Cs2PrTe2I [P-3m1] was studied in r2SCAN+rVV10, where its cell volume per atom equals 45.3 Å³ per atom.

the Zr-Pt compound ZrPt [Cmcm] was studied in LAK, where its cell volume per atom equals 19.8 Å³ per atom. Measurements on ZrPt (Pm-3m) find a volume of 18.13 Å³/atom (diffraction).

Sr$_{2}$PtZnN (strontium platinum zinc nitride) [P4/mmm] was studied in MS-B86bl, where its cell volume per atom equals 23.3 Å³ per atom.

Within GGA-PBEsol, AgCuNiSnTe$_{4}$ [I$\bar{4}$] is found to have a cell volume per atom of 27.7 Å³ per atom.

Within r²SCAN, Mg2Ga9Sn [P4/mmm] is found to have a cell volume per atom of 18.7 Å³ per atom.

ordered Ta$_{0.5}$Nb$_{0.5}$ [Cmmm] was studied in r²SCAN, where its cell volume per atom equals 18.5 Å³ per atom.

ZnGaON [P3m1] was studied in r²SCAN, where its cell volume per atom equals 11.7 Å³ per atom.

Within r²SCAN, a statistically disordered mixed crystal of BiV$_{0.25}$As$_{0.75}$O$_{4}$ [I4$_{1}$/a] is found to have a cell volume per atom of 12.7 Å³ per atom.

Hg$_{3}$Zn$_{3}$Se$_{4}$Te$_{2}$ [Cm] was studied in HSE, where its cell volume per atom equals 28.2 Å³ per atom.

Within GGA-PBEsol, AgAsF$_{4}$ [P4/mmm] is found to have a cell volume per atom of 13.0 Å³ per atom.

Within r2SCAN+U, Nd4V5Si4O22 [P-1] is found to have a cell volume per atom of 11.6 Å³ per atom. In the lab, Nd4V5Si4O22 (C2/m) shows a volume of 11.53 Å³/atom (293 K, diffraction).

C$_{14}$H$_{9}$BrOS [P2$_{1}$] was studied in r2SCAN+rVV10, where its cell volume per atom equals 10.4 Å³ per atom.

Within r2SCAN+D3(BJ), SrMgTi$_{2}$O$_{6}$ (strontium magnesium titanium oxide) [Fm$\bar{3}$m] is found to have a cell volume per atom of 11.4 Å³ per atom.

Within r²SCAN, the V-W-Mo-Cr compound VW$_{2}$MoCr [P2$_{1}$/m] is found to have a cell volume per atom of 14.5 Å³ per atom.

Within PET-MAD-S 1.6 (machine-learned potential), Y2Mo2C3 [C2/m] is found to have a cell volume per atom of 15.1 Å³ per atom.

Within r²SCAN, Rh4IrPt3 [C2/m] is found to have a cell volume per atom of 14.3 Å³ per atom.

Within r²SCAN, NiVTeBr$_{2}$ [P$\bar{3}$m1] is found to have a cell volume per atom of 25.4 Å³ per atom.

Within r²SCAN, Cu$_{2}$CdSnTeSe$_{3}$ [Cm] is found to have a cell volume per atom of 25.9 Å³ per atom.

Tl$_{2}$MnCr$_{2}$Te$_{6}$ (thallium manganese chromium telluride) [C2/m] was studied in r2SCAN+rVV10, where its cell volume per atom equals 29.4 Å³ per atom.

CoRuWTe$_{6}$ (cobalt ruthenium tungsten telluride) [P2$_{1}$] was studied in r2SCAN+rVV10, where its cell volume per atom equals 24.1 Å³ per atom.

Within r²SCAN, Hf$_{4}$TlGaPbN$_{2}$ [P3m1] is found to have a cell volume per atom of 17.8 Å³ per atom.

Nb3Ni [Cmmm] was studied in r²SCAN, where its cell volume per atom equals 16.1 Å³ per atom.

RbPbSbCl$_{6}$ [P312] was studied in vdW-DF3-opt1, where its cell volume per atom equals 33.3 Å³ per atom.

Within revTPSS, α-Zr is found to have a cell volume per atom of 22.9 Å³ per atom. Measurements on it find a volume of 23.28 Å³/atom (diffraction).